According to hybrid DFT (HSE06), orthorhombic ordered Rb₂Zr₀.₅Ti₀.₅Bi₂ [I222] has an average volume per atom of 44.5 Å³ per atom.

At the PET-OMAD-S (machine-learned potential) level, rhombohedral CoPdSe₃ [R3c] shows a B0 of 112 GPa.

According to DFT-PBEsol, Heusler GdPd₂In (biaxially strained by +2% in the (001) plane) has an average volume per atom of 19.3 Å³ per atom. Experiment gives unstrained GdPd2In (Fm-3m) a volume of 19.27 Å³/atom (diffraction).

At the DFT (r2SCAN) level, orthorhombic LaMgInSn [Pmmm] shows a stiffness coefficient c44 of 32.7 GPa, a stiffness coefficient c55 of 32.2 GPa and a stiffness coefficient c66 of 38.8 GPa.

According to DFT (r2SCAN), hexagonal Er₃Ru₄Al₁₂ [P6₃/mmc] has an average volume per atom of 16.5 Å³ per atom.

At the DFT-PBEsol level, Y6Zn4AlGa [C2/m] shows a lowest ω_opt(Γ) (< 0 if imaginary) of 70.66 cm^-1.

According to DFT (r2SCAN), Sr2Cu(BO3)2 [C2/m] (at 300 K) has a third- to second-order force ratio F3/F2 in percent at classical thermal displacements of 14, a percentage of the inverse lifetime of heat-carrying phonons due to four-phonon collisions of 18 and a percent of lattice heat conduction due to interband phonon tunneling of 9.

At the hybrid DFT (HSE06) level, the (110) surface of ZnGaON [Pca21] (ending in ZnO over GaN, from the bulk band edges) shows a VBM depth below vacuum of 6.58 eV.

At the DFT (r2SCAN) level, orthorhombic Mg₃PdIn₂ [Cmmm] shows a L* of 92, a CIELAB a* of -1, a b* (CIELAB color) of 4 and a colour coordinate C* (CIELAB) of 4.

According to r2SCAN+rVV10, Rb2BaPb2S4 [C2/m] has a b-axis hole effective mass of 0.71 m₀, a mh* (10° from a) of 1.1 m₀ and a hole effective mass at 10° from the normal to the ab plane of 5.6 m₀.

According to r2SCAN+rVV10, BiSbF8 [P21/m] has an average partial charge on bismuth by Bader partitioning of 2.32 e, an average partial charge on antimony by Bader partitioning of 3.41 e and an average partial charge on fluorine by Bader partitioning of -0.72 e.

At the DFT (r2SCAN) level, the (011) face of orthorhombic Sc₆Au₅ [Immm] shows a surface energy γ of 1.27 J m-2.

At the DFT (r2SCAN) level, Sr6Ge2N [P21/c] shows an average volume per atom of 32.3 Å³ per atom.

At the r2SCAN+U level, trigonal Ba₃NiGe₂O₈ [P3̄m1] shows a paramagnetic Curie–Weiss temperature of -15 K.

At the r2SCAN+U level, a substitutionally disordered alloy of Sr₃V₁.₅Mn₀.₅O₇ [I4/mmm] shows an average volume per atom of 12.6 Å³ per atom.

According to r2SCAN + SOC, holes in Ga4SbAs3 [P-43m] (remark: The undoped crystal's own electrons and holes change the coefficient by 10 μV/K or more up to 10¹⁸ per cm³ at 600 K and up to 10¹⁹ at 900 K, and the second set's often at heavier doping and lower temperature too. Those values, of which some even have their sign reversed, hang on the gap, and on giving electrons and holes the same relaxation time. r2SCAN usually makes a gap too narrow. HSE06 gives these bands a gap of 0.69 eV) has a S (900 K, doping 1e+18 cm⁻³) of -39 uV/K, a S (900 K, doping 1e+19 cm⁻³) of 341 uV/K, a S (900 K, doping 1e+20 cm⁻³) of 216 uV/K and a S (900 K, doping 1e+21 cm⁻³) of 92 uV/K.

According to DFT-PBEsol, monoclinic La₄AgAuSi₄ [Cm] has an average volume per atom of 23.3 Å³ per atom.

According to hybrid DFT (HSE06), monoclinic Ba₇B₄Se₁₃ [C2/c] has a theoretical minimum vertical gap between the valence and conduction bands of 2.93 eV and a theoretical band-gap energy (incl. SOC) of 2.81 eV.

At the DFT-PBEsol level, KGaGeSe3S [P1] shows an electron effective mass of 0.37 m₀.

According to DFT (r2SCAN), cubic CuCr₄SnSe₈ [F4̄3m] has a size of the spin moment per chromium atom with spin-orbit interaction included of 2.98 μB and a total spin mag. moment incl. SO coupling of 12.03 μB per formula unit.

According to DFT (r2SCAN), monoclinic Ca₂Pd₂Sn [C2/c] has a ΔHf of -0.82 eV per atom.

According to DFT (r2SCAN), tetragonal Sc₂ZrPd₃ [P4/mmm] has a ρλ product along [001] of 10.63 10⁻¹⁶ Ω m².

According to DFT (r2SCAN), orthorhombic Zn₃As₂O₆ [Pbam] (evaluated at temperature T = 300 K) has an a-axis lattice thermal conductivity of 2.1 W m-1 K-1, a κL along b of 1.9 W m-1 K-1 and a LTC along the c-axis of 2.1 W m-1 K-1.

At the DFT (r2SCAN) level, trigonal HfTa₂Cr₈Al [P3m1] shows an electric field gradient Vzz at Hf of 8.75 ×10²¹ V/m², a ηQ(Hf) of 0.00, an unsigned quadrupole coupling constant (QCC) of Hf of 713 MHz, a Hf NQR frequency ν_NQR (highest line) of 153 MHz, an electric field gradient Vzz at Al of -0.11 ×10²¹ V/m² and a ηQ(Al) of 0.00.